r²SCAN run on SrTi2Sb2O (P4/mmm) finished: mean atomic volume = 22 A^3/atom
PET-OMAD-S (machine-learned potential) run on Ca2WO5 (C2) finished: lowest optical-branch frequency at the BZ center (negative for an imaginary mode) = 149.5 cm^-1
r²SCAN run on LiCuAl2Ge4N8(110) surface (P1) (remark: may be polar) finished: surface energy per unit area = 1.9 J m⁻²
r²SCAN run on Co5Zn2AlB2 (P4/mbm) finished: net magnetic moment μ = 0.0 μ_B/atom
AM05 run on Au4Pb4BiSb3 (P-43m) (remark: doubtful) finished: average DOS within approximately ±0.4 eV of the Fermi level = 0.329 states/eV per atom
r2SCAN+rVV10 with HSE06 band edges run on I-42d ZnSnAs2(100) on I-42d MgSiAs2(001) (remark: not checked against measurements) finished: valence band step from MgSiAs2 to ZnSnAs2 = 0.49 eV, conduction band step from MgSiAs2 to ZnSnAs2 = -0.62 eV
HSE06 run on RaAs2O6 (P-31m), +2.4% uniaxial strain along [1-100], other dimensions held finished: electron effective mass m* = 0.40 mₑ
GGA-PBEsol run on LaV2Al20 (Fd-3m) finished: lattice parameter a = 14.486 angstrom [experiment: a = 14.622 Å (CeCr2Al20-type cubic, powder, 300 K, X-ray diffraction)]